By experiment, one obtains for Na2S (Fm-3m, 298 K) a formation enthalpy of -365 kJ/mol.
Measurements on SiMo3 (Pm-3n) yield a formation enthalpy of -122 kJ/mol.